First-principles data

With MACE-MPA-0 (machine-learned potential), we obtain for Ag$_{2}$In$_{9}$Pb [No. 12] (large pair separation) an E$_{int}$ of the pair (< 0 for attraction) of -0.028 eV.
With DFT-r2SCAN, we obtain for Ba$_{8}$CaO$_{24}$Sr$_{3}$W$_{4}$ [No. 2] a d$_{NN}$(W–O) of 1.91 Å, a d$_{NN}$(Ca–O) of 2.32 Å, a d$_{NN}$(Sr–O) of 2.41 Å and a d$_{NN}$(Ba–O) of 2.66 Å.
With MACE-MPA-0 (machine-learned potential), we obtain for Ni$_{2}$Si$_{2}$Zr [No. 139] a volume per atom of 14 Å3/atom. In experiments on it, the volume is 13.61 Å³/atom (diffraction).
Calculations on Ba3Ta2S7 [Cmmm] with r²SCAN+rVV10 yield an electronic DOS at the Fermi energy of 0.26 per eV per atom.
With DFT-r2SCAN, we obtain for C$_{2}$CuNa [No. 123] (remark: without LO-TO splitting) an ω$_{max}$(Γ) of 1998 1/cm.
Calculations on a missing Zn atom in kesterite-type Ag$_{2}$GeS$_{4}$Zn with r²SCAN with HSE06 band edges yield a number of unpaired electrons (q = +2) of 0.00, a number of unpaired electrons (q = 0) of 0.00, a number of unpaired electrons (q = -1) of 1 and a number of unpaired electrons (q = -2) of 0.00.
Calculations on C$_{28}$H$_{20}$Br$_{2}$HgN$_{8}$O$_{2}$ [No. 2] with r²SCAN+rVV10 yield a mean Bader basin volume V$_{Bader}$ of Hg of 20.5 Å³, a mean Bader basin volume V$_{Bader}$ of C of 9.5 Å³, a mean Bader basin volume V$_{Bader}$ of O of 17.8 Å³, a mean Bader basin volume V$_{Bader}$ of N of 14.9 Å³, a mean Bader basin volume V$_{Bader}$ of H of 5.9 Å³ and a mean Bader basin volume V$_{Bader}$ of Br of 37.2 Å³.
Calculations on C$_{10}$H$_{10}$BrClN$_{2}$OS [No. 2] with r²SCAN+rVV10 yield a per-atom electron population of the occupied C(2p) states of 2.7, a centroid of the occupied C 2p PDOS (E$_{VBM}$ = 0) of -5.42 eV, a per-atom electron population of the occupied H(1s) states of 0.6, a centroid of the occupied H 1s PDOS (E$_{VBM}$ = 0) of -6.42 eV, a per-atom electron population of the occupied O(2p) states of 4.6 and a centroid of the occupied O 2p PDOS (E$_{VBM}$ = 0) of -4.03 eV.
Calculations on Co$_{2}$Cu [No. 164] with r²SCAN + spin-orbit coupling yield a m$_{L}$(Co) with spins along the c direction of 0.075 μB and a m$_{orb}$(Co) for M ∥ a of 0.074 μB.
With DFT-r2SCAN, we obtain for Ba$_{5}$InZn$_{5}$ [No. 187] a Zn–Zn nearest-neighbor distance of 2.55 Å, a d$_{NN}$(Ba–In) of 3.50 Å and a d$_{NN}$(Ba–Zn) of 3.51 Å.
With r²SCAN with HSE06 band edges, we obtain for S vacancy in Na2S2O3 [P21/c] (site 4e at 0.29 0.1 0.48) a spectral width of the emission at T = 300 K (h⁺ capture, initial q = -1) of 0.85 eV.
Calculations on Al$_{4}$MgPd$_{5}$ (110) [No. 123] (slab thickness = 4.3 Å) with DFT-PBEsol yield a surface energy γ of 1.4 J/m2.
With r²SCAN with HSE06 band edges, we obtain for Cl incorporated on the O sublattice in F$_{2}$Mg$_{2}$O$_{3}$Se [No. 62] (Wyckoff 4c, x = 0.16, y = 0.25, z = 0.1) a number of unpaired electrons (q = +1) of 0.00, a number of unpaired electrons (q = 0) of 1 and a number of unpaired electrons (q = -1) of 0.00.
With DFT-HSE06, we obtain for the (010) surface of MgSe2 [C2/m] (8.9 Å film) a theoretical E$_{g}$ of 0.8 eV.
With DFT-HSE06, we obtain for BaCdSn$_{2}$Te$_{4}$ [No. 10] (remark: doubtful: it includes the strain energy of another functional's geometry) an E$_{f}$ of -0.7 eV/atom.
With DFT-r2SCAN, we obtain for C$_{4}$Ni$_{13}$Yb$_{4}$ [No. 65] (remark: One compound that might be among its lowest competing phases, Yb11Ni60C6 (from the Materials Project, space group Im-3m, with 77 atoms in its primitive cell), went uncalculated, so the energy above the hull may be too low) a ΔE$_{hull}$ of 8 meV atom⁻¹.